When CsNiRhCl6 (P-31m, trigonal) (under +3% shear between [11-20] and [1-100]) is calculated with hybrid DFT (HSE06), the calculated energy band gap is 0.00 eV.
When Y3ScO6 (Ia-3, cubic) is calculated with hybrid DFT (HSE06), the calculated energy band gap is 5.40 eV.
Experiment gives Bi2Fe4O9 (Pbam) a band gap of 2.1 eV (approximate value). When mullite-type Bi2Fe4O9 (structure optimized with r2SCAN+U) is calculated with B3LYP, the calculated energy band gap is 3.48 eV.
When Hf3NbAl2C2 (P3m1) is calculated with optB88-vdW, the calculated energy band gap is 0.00 eV.
When Ca3MgSnTe5 (R-3m, rhombohedral) is calculated with DFT (r2SCAN), the calculated energy band gap is 0.91 eV.
When Cd3Hg2S5 (R3m, rhombohedral) is calculated with DFT (LDA) (remark: doubtful: the gap is so narrow that the bands may be crossed or inverted), the calculated energy band gap is 0.04 eV.
When Ag2CdSiS4 (Pmn21) is measured, the band gap is 2.56 eV (powder, diffuse reflectance). When Ag2CdSiS4 (Pc, monoclinic) is calculated with DD-r²SCANH with spin-orbit coupling, the calculated energy band gap is 2.99 eV.
When MgCd2Te3 (Cmc21, orthorhombic) ([001] axis strained by -2.25%, remaining dimensions unchanged) is calculated with DSH, the calculated energy band gap is 2.67 eV.
We ran hybrid DFT (HSE06) on Na2SrThSe4 (P2/m) and found that its calculated energy band gap is 2.70 eV.
When Mg6SeSTe4 (Cm, monoclinic) is calculated with GW (G0W0 from r²SCAN), the calculated energy band gap is 3.65 eV.
We ran DFT (r2SCAN) on K5ThF9 (Cmc21, orthorhombic) and found that its calculated energy band gap is 6.92 eV.
When Cu4Zn5 (I4/mmm, tetragonal) (under biaxial strain of +2% in the (001) plane, other dimensions fixed) is calculated with SOGGA, the calculated energy band gap is 0.00 eV.
We ran hybrid DFT (HSE06) on Mn4SnO8 (C2/m, monoclinic) and found that its calculated energy band gap is 3.04 eV.
When Ba4Ti3O10 (I4/mmm, tetragonal) (constrained to the Ba4Ge3O10 lattice) is calculated with hybrid DFT (HSE06), the calculated energy band gap is 3.29 eV.
When Ba3Al3N5 (P-1, triclinic) is calculated with G0W0 with spin-orbit coupling, the calculated energy band gap is 3.03 eV.
When Rb3Li2F6 (Fmmm, orthorhombic) is calculated with hybrid DFT (HSE06), the calculated energy band gap is 0.00 eV.
When Pb2PtO4 (Pbam, orthorhombic) is calculated with hybrid DFT (HSE06), the calculated energy band gap is 1.40 eV.
In the lab, PrScO3 (Pnma) shows a band gap of 4.74 eV. We ran hybrid DFT (HSE06) on PrScO3 (Pnma) (remark: 4f levels left out) and found that its calculated energy band gap is 6.09 eV.
We ran hybrid DFT (HSE06) on the (100) face of Ca2Zn3 (Immm, orthorhombic) (slab thickness = 8.8 Å) and found that its calculated energy band gap is 0.00 eV.
When B2PSb (P-4m2, tetragonal) is calculated with GW (G0W0 from PBE), the calculated energy band gap is 1.13 eV.
When Na7Co2O6 (Cc, monoclinic) is calculated with hybrid DFT (HSE06), the calculated energy band gap is 2.18 eV.
When Ba2CmF8 (C2/m, monoclinic) is calculated with hybrid DFT (HSE06), the calculated energy band gap is 2.04 eV.
We ran DFT (r2SCAN) on a slab model of the (111) surface of YbTl3 (approximately 8 Å thick, with In on the outermost Tl sites) (remark: 4f levels left out) and found that its calculated energy band gap is 0.00 eV.
When TlAgTe3 (C2/c, monoclinic) is calculated with hybrid DFT (HSE06), the calculated energy band gap is 1.00 eV.
We ran hybrid DFT (HSE06) on Cs2CuScBr6 (Fm-3m) and found that its calculated energy band gap is 3.48 eV.
We ran hybrid DFT (HSE06) on Ba3TiMo2O9 (C2, monoclinic) and found that its calculated energy band gap is 1.29 eV.
When Mg2Cd2STe3 (Cm, monoclinic) (at a pressure of 0.5 GPa) is calculated with WC, the calculated energy band gap is 1.34 eV.
When Cu2ZrTe2Se (C2/m) is calculated with hybrid DFT (HSE06), the calculated energy band gap is 0.81 eV.
When KBiNiBr6 (P312, trigonal) is calculated with hybrid DFT (HSE06), the calculated energy band gap is 3.47 eV.
We ran HSEsol on Ag2GeSiTe4 (C2, monoclinic) (remark: doubtful: a label or description may not fit the structure that was computed) and found that its calculated energy band gap is 0.68 eV.
We ran hybrid DFT (HSE06) on MgGa2H2F6 (C2/m, monoclinic) and found that its calculated energy band gap is 6.69 eV.
We ran hybrid DFT (HSE06) on SrCaSmBiO6 (Pc, monoclinic) (remark: 4f levels left out) and found that its calculated energy band gap is 3.99 eV.